Simulation summary

At the r2SCAN+rVV10 shifted to the HSE06 gap level, C₁₅H₁₀MnO₇ in C2/c, #15 shows a n(0) of 1.85, a clamped-ion dielectric permittivity ε(∞) of 3.43, a 589 nm refractive index of 1.94, a birefringence Δn at long wavelengths of 0.561, a double refraction for 589 nm light of 0.687 and a direct absorption onset at α = 1 μm⁻¹ of 2.62 eV.
According to r2SCAN + SOC, electrons in BaCl2·2H2O in P21/c has a thermopower at 300 K for a doping level of 1e+18 cm⁻³ of -380 uV/K, a thermopower at 300 K for a doping level of 1e+19 cm⁻³ of -192 uV/K and a thermopower at 300 K for a doping level of 1e+20 cm⁻³ of -57 uV/K.
At the r2SCAN level, Sc₂PdGe in Fm3̄m, #225 shows a 3d-projected local density of states at the Fermi level per eV per scandium atom of 0.80, a 4d-projected local density of states at the Fermi level per eV per palladium atom of 0.17, a 4s-projected local density of states at the Fermi level per eV per germanium atom of 0.028 and a 4p-projected local density of states at the Fermi level per eV per germanium atom of 0.085.
At the r2SCAN+rVV10 level, AgGaP₂Se₆ in P3̄1c, #163 shows a layer thickness d (between outermost atomic centres) of 3.42 Å, a single-layer strain on separation from the parent crystal of 0.0 %, an interlayer spacing in the crystal of 6.70 Å and a shortest interlayer contact of 3.83 Å.
According to r2SCAN and HSE06, Li₂CoGeS₄ in Pc, #7 has a stiffness coefficient c46 of -0.8 GPa.
According to PBEsol, pyrochlore Lu₂V₂O₇ (ε = +2.4% along [110], all other strain components zero) has a frequency of the lowest Γ-point optical mode (negative values denote imaginary frequencies) of -315.7 cm⁻¹.
According to r2SCAN + SOC, electrons in Cu2ZnSnS4 in I-4 (remark: The undoped crystal's own electrons and holes change the coefficient by 10 μV/K or more up to 10¹⁸ per cm³ at 600 K and up to 10¹⁹ at 900 K, and the second set's often at heavier doping and lower temperature too. Those values hang on the gap, and on giving electrons and holes the same relaxation time. r2SCAN usually makes a gap too narrow. HSE06 gives these bands a gap of 1.32 eV) has a thermopower at 600 K for a doping level of 1e+18 cm⁻³ of -319 uV/K, a thermopower at 600 K for a doping level of 1e+19 cm⁻³ of -162 uV/K and a thermopower at 600 K for a doping level of 1e+20 cm⁻³ of -88 uV/K.
According to r2SCAN+rVV10, RuAl (110) deposited on LaAlO₃ (101̄4) (rhombohedral perovskite structure) (remark: this method failed a lab check: a work of adhesion's change between two substrates) has an interface separation energy of 1.68 J/m², a W_ad (capped at 2γ_metal) of 1.68 J/m² and an equilibrium wetting angle θ_eq of 112 °.
According to r2SCAN, ZrNbCr4 in F-43m has a B_0 of 216 GPa.
According to r2SCAN, V₂CrB₂ in P4/mbm, #127 has an avg. Bader vol. (V) of 8.7 Å³, an avg. Bader vol. (Cr) of 10.7 Å³ and an avg. Bader vol. (B) of 9.6 Å³.
According to HSE06 + SOC, hole transport in ordered GeTe₀.₅S₀.₅ in P2₁/m, #11 has a thermopower at 300 K for a doping level of 1e+18 cm⁻³ of 391 uV/K, a thermopower at 300 K for a doping level of 1e+19 cm⁻³ of 220 uV/K, a thermopower at 300 K for a doping level of 1e+20 cm⁻³ of 150 uV/K and a thermopower at 300 K for a doping level of 1e+21 cm⁻³ of 56 uV/K.
At the r2SCAN+rVV10 level, Ba4Ag2PbBi2Te4Se2 in R-3m shows a density of 6.33 g/cc, an energy relative to competing phases of 111 meV per atom, a cohesive energy per atom of 3.78 eV atom⁻¹ and a DOS(E_F) of 0.02 per eV per atom.
According to HSE06, a Ta-on-Sn substitution (Ta_Sn) in rutile tin dioxide has a μ_spin(q = +1) of 0 μ_B.
At the r2SCAN level, BaPt2SnSb in P21/m shows a colour parameter L* of 77, a redness (a*) of 2, a CIELAB b* (+ yellow, − blue) of 19 and a CIELAB chroma C* of 19.
According to r2SCAN, Y₂Cu₄ZnGe₃ in P4̄m2, #115 has a colour parameter L* of 73, a redness (a*) of 0.00, a CIELAB b* (+ yellow, − blue) of 0.00 and a CIELAB chroma C* of 0.00.
According to r2SCAN, Ba₂Ag₃In₅ in P4̄m2, #115 has a B_0 of 46 GPa.
According to r2SCAN, Ti5O in C2/c has a relative width of the superconducting gap distribution on the Fermi surface (r2SCAN functional) of 93 %, a ξ_clean (r²SCAN) of 183 nm, a clean-limit London penetration depth (r2SCAN) of 120 nm, an electron–phonon coupling constant times mean square phonon energy in r2SCAN of 271 meV² and an ω_log (r2SCAN) of 18.0 meV.
At the PBEsol+D3(BJ) level, ordered Cd₀.₂₅Hg₀.₅Zn₀.₂₅S in R3m, #160 shows a computed largest energy gap near the Fermi level of 0.365 eV and a computed E_gap (HOMO-LUMO) of 0.365 eV.
According to r2SCAN+U, Li₂Fe₃WO₈ in C2, #5 has a largest local moment of 3.89 μ_B, a saturation magnetization of 0.00 T and an E(lowest non-FM order) − E(FM) of -26 meV per magnetic atom.
According to r2SCAN, BaP₃ in C2/m, #12 (at 600 kelvin) has a median phonon group velocity (heat-carrying modes, minimum-κ direction) of 1.8 km s⁻¹ and a median heat-carrier lifetime in the least thermally conductive direction of 9.7 ps.
In the lab, GaAs0.75P0.25 (alloy, F-43m) shows a band gap of 1.72 eV (film, photoluminescence). At the GW (G0W0@r2SCAN) level, ordered GaAs₀.₇₅P₀.₂₅ in P4̄3m, #215 shows a computed E_gap of 1.79 eV.
At the r2SCAN level, benitoite-type barium zirconium silicate shows a ν of the strongest IR band of 932 cm⁻¹, a highest infrared intensity among the vibrational modes of 3533 km/mol, a total integrated IR intensity of 12458 km/mol and a highest LO frequency of the IR-active modes of 1100 cm⁻¹.
At the r2SCAN level, CaMgPuN₃ in P2₁/m, #11 shows a magnitude of C_Q(Mg) of 1.54 MHz and a maximum magnesium nuclear quadrupole resonance (NQR) frequency of 0.410 MHz.
According to r2SCAN, zinc silicate phase III (at 600 kelvin) has a cubic anharmonic force as a percentage of the harmonic force at classical thermal displacements of 21, a % of heat-carrying phonon scattering from 4ph processes of 18 and a coherence contribution to lattice thermal conductivity in percent of 7.
At the AM05 level, MoAl₅ in R3̄c, #167 (remark: doubtful: it includes the strain energy of another functional's geometry) shows a formation enthalpy of -0.23 eV atom⁻¹.
At the r2SCAN with HSE06 band edges level, a Cr-on-Ga substitution (Cr_Ga) in ordered Ga₀.₅Al₀.₅P in R3m, #160 (at the defect's most favorable μ limit) shows a midgap formation energy of 1.63 eV.
At the r2SCAN+rVV10 level, La₃InTe₂ in Immm, #71 shows a wavelength of the dip in R(λ) of 440 nm and a minimum reflectance of the dip of 22 %.
According to r2SCAN, RbKSeO₃ in P3̄m1, #164 has an average electron effective mass of 1.60 m_0.
At the r2SCAN with HSE06 band edges level, S on F's site in SmOF in R-3m (in the growth that favours it most) (remark: further charges may be stable) shows a charge-state +3 formation energy (E_F at the VB maximum) of -1.97 eV, a charge-state +2 formation energy (E_F at the VB maximum) of -0.16 eV, a charge-state +1 formation energy (E_F at the VB maximum) of 1.01 eV, a charge-state 0 formation energy (E_F at the VB maximum) of 3.68 eV and a charge-state -1 formation energy (E_F at the VB maximum) of 5.67 eV.
According to PBEsol, Mo₂Fe₃Ni₄ in C2/m, #12 has a DOS near E_F (about ±0.2 eV) of 1.020 states/eV per atom, a degree of spin polarisation around E_F of -30.94 % and a largest on-site spin moment of 1.916 μ_B.
According to r2SCAN, TiMn2Ir3 in Cmmm has a (ρλ)_max (worst transport axis) of 30.3 ×10⁻¹⁶ Ω m² and a transport spin polarization P_t of 50 %.
Experiment gives WO3 (P4/nmm) a volume of 13.83 Å³/atom (diffraction). According to SevenNet-0 (machine-learned potential), WO3 in P21/c has an atomic volume of 14.3 Å^3/atom.